First-principles data

| Crystal | Space group | System | Functional | Result | expt. |
|---|---|---|---|---|---|
| calcium imide (CaNH) | R3m, #160 | - | DFT (r2SCAN) | calculated density 2.71 g/cm^3; ΔE vs. competing phases 35 meV/atom; E_coh 3.96 eV/atom | - |
| yttrium oxybromide (YOBr) | P4/nmm, #129 | - | r²SCAN+rVV10 | calculated density 5.08 g/cm^3; E_coh 6.16 eV/atom | - |
| (S2OF2)(CF4) | P1 | - | r²SCAN+D3 | calculated density 2.22 g/cm^3 | - |
| AuCu3-type ScIn₃ | Pm3̄m, #221 | - | DFT (PBEsol) | calculated density 7.330 g/cm^3; average nearest-neighbor distance 3.148 Å; lattice parameter a 4.452 Å; mean In-site bond distance (CN = 12) 3.148 Å | a = 4.477 Å (Cu3Au type) |
| Sr2FeTaO6 | I4/m | - | DFT (PBE) | calculated density 6.57 g/cm^3; ΔE vs. competing phases 7 meV/atom; E_coh 6.10 eV/atom | - |
| Cr₂H(NH₂)₅ | P1, #1 | - | DFT (r2SCAN) | calculated density 1.95 g/cm^3; ΔE vs. competing phases 11 meV/atom; E_coh 3.55 eV/atom | - |
| BaOs₂O₆ | Cmmm, #65 | - | DFT (r2SCAN) | calculated density 8.15 g/cm^3; ΔE vs. competing phases 89 meV/atom; E_coh 5.54 eV/atom | - |
| MnP-type palladium monosilicide | - | - | DFT (PBEsol) | calculated density 7.681 g/cm^3; average nearest-neighbor distance 2.434 Å; lattice parameter a 5.587 Å; lattice constant b 3.419 Å; c 6.089 Å; mean Pd-site bond distance (CN = 10) 2.653 Å | density = 7.693 g/cm³ (MnP type, X-ray density), a = 5.599, b = 3.381, c = 6.133 Å (diffraction, on the paper's own axes) |
| CaCuSi | P6₃/mmc, #194 | - | DFT (r2SCAN) | calculated density 3.63 g/cm^3; ΔE vs. competing phases 12 meV/atom; E_coh 3.97 eV/atom; DOS at the Fermi level 0.62 per eV per atom | - |
| LiTiRhAs | F4̄3m, #216 | - | DFT (r2SCAN) | calculated density 6.89 g/cm^3; E_coh 4.22 eV/atom; DOS at the Fermi level 0.545 per eV per atom | - |
| K₂MnCl₂F₄ | I4/mmm, #139 | - | DFT (r2SCAN) | calculated density 2.45 g/cm^3; ΔE vs. competing phases 8 meV/atom; E_coh 3.80 eV/atom | - |
| Ba₄Mo₅O₁₅ | P4/m, #83 | - | DFT (PBEsol) | calculated density 6.74 g/cm^3; DOS at the Fermi level 0.34 per eV per atom | - |
| (ClO2F)2(Cl2)(ClF3)2 | P-1 | - | r²SCAN+rVV10 | calculated density 2.29 g/cm^3; ΔE vs. competing phases 15 meV/atom; E_coh 1.94 eV/atom | - |
| Zr₄RuCu | I422, #97 | - | DFT (PBEsol) | calculated density 7.83 g/cm^3; DOS at the Fermi level 1.13 per eV per atom | - |
| HgIBr | I41md | - | r²SCAN+D4 | calculated density 5.82 g/cm^3; ΔE vs. competing phases 16 meV/atom | - |
| aluminum arsenite (AlAsO₃) | R3̄, #148 | - | r²SCAN+D4 | calculated density 4.02 g/cm^3; ΔE vs. competing phases 2 meV/atom | - |
| La₂SbAs₂ | P4/nmm, #129 | - | DFT (r2SCAN) | calculated density 6.42 g/cm^3; ΔE vs. competing phases 124 meV/atom; E_coh 4.58 eV/atom; DOS at the Fermi level 0.58 per eV per atom | - |
| SiB₂O₅ | I4̄, #82 | - | DFT (r2SCAN) | calculated density 1.09 g/cm^3; ΔE vs. competing phases 66 meV/atom; E_coh 6.56 eV/atom | - |
| NaAu₃Al₂ | P6/mmm, #191 | - | DFT (PBE) | calculated density 9.27 g/cm^3; ΔE vs. competing phases 32 meV/atom; E_coh 3.22 eV/atom; DOS at the Fermi level 0.29 per eV per atom | - |
| ZnZrF6 | R-3 | no spin | DFT (r2SCAN) | calculated density 3.84 g/cm^3; E_coh 5.04 eV/atom | - |
| NaCaBi | P4/nmm, #129 | - | DFT (PBE) | calculated density 4.09 g/cm^3; E_coh 2.43 eV/atom | - |
| Li₂Hg₂Te₃ | Imm2, #44 | - | r²SCAN+rVV10 | calculated density 6.41 g/cm^3; ΔE vs. competing phases 37 meV/atom; E_coh 2.31 eV/atom | - |
| lanthanum trihydride (LaH₃) | Fm3̄m, #225 | - | r²SCAN+rVV10 | calculated density 5.50 g/cm^3; E_coh 3.51 eV/atom | density = 5.14 g/cm³ (powder) |
| Ba₂Rh₉Cd₂In₆ | R3̄m, #166 | - | DFT (r2SCAN) | calculated density 9.46 g/cm^3; E_coh 4.07 eV/atom; DOS at the Fermi level 0.51 per eV per atom | - |
| Pt₂Si₃ | P6₃/mmc, #194 | - | DFT (r2SCAN) | calculated density 9.91 g/cm^3; ΔE vs. competing phases 17 meV/atom; E_coh 5.61 eV/atom; DOS at the Fermi level 0.24 per eV per atom | - |
| Tl₂MnGeTe₄ | I4̄2m, #121 | - | DFT (PBE) | calculated density 6.70 g/cm^3; ΔE vs. competing phases 35 meV/atom; E_coh 2.85 eV/atom | - |
| SrAuAl₃ | I4mm, #107 | - | DFT (r2SCAN) | calculated density 5.67 g/cm^3; E_coh 3.74 eV/atom; DOS at the Fermi level 0.35 per eV per atom | - |
| BaAg₂P₄ | Fddd, #70 | - | r²SCAN+rVV10 | calculated density 5.03 g/cm^3; ΔE vs. competing phases 138 meV/atom; E_coh 3.61 eV/atom | - |
| CaRu2Ge2 | I4/mmm | - | DFT (PBE) | calculated density 6.98 g/cm^3; ΔE vs. competing phases -123 meV/atom; E_coh 5.07 eV/atom; DOS at the Fermi level 0.46 per eV per atom | - |
| NaLiGa₂S₄ | I4̄, #82 | - | r²SCAN+rVV10 | calculated density 2.90 g/cm^3; ΔE vs. competing phases 22 meV/atom; E_coh 3.78 eV/atom | - |
| Ta₂O₃BrCl₃ | Cm, #8 | - | r²SCAN+D4 | calculated density 4.81 g/cm^3; ΔE vs. competing phases 14 meV/atom | - |
| NaAu3Bi2 | P3m1 | - | DFT (PBE) | calculated density 10.91 g/cm^3; ΔE vs. competing phases 93 meV/atom; E_coh 2.65 eV/atom; DOS at the Fermi level 0.44 per eV per atom | - |